MgBaF4 in #36 / r2SCAN / equilibrium volume at 300 K 14.77 Å³/atom / ρ(300 K) 4.45 g/cm³ / static-lattice bulk modulus 57 GPa; vs observed: volume = 14.44 Å³/atom (100 K, diffraction), density = 4.539 g/cm³ (orthorhombic, 293 K, X-ray density), bulk modulus = 60.65 GPa (orthorhombic, 293 K, adiabatic, Hill average of measured single-crystal constants, ultrasonic pulse)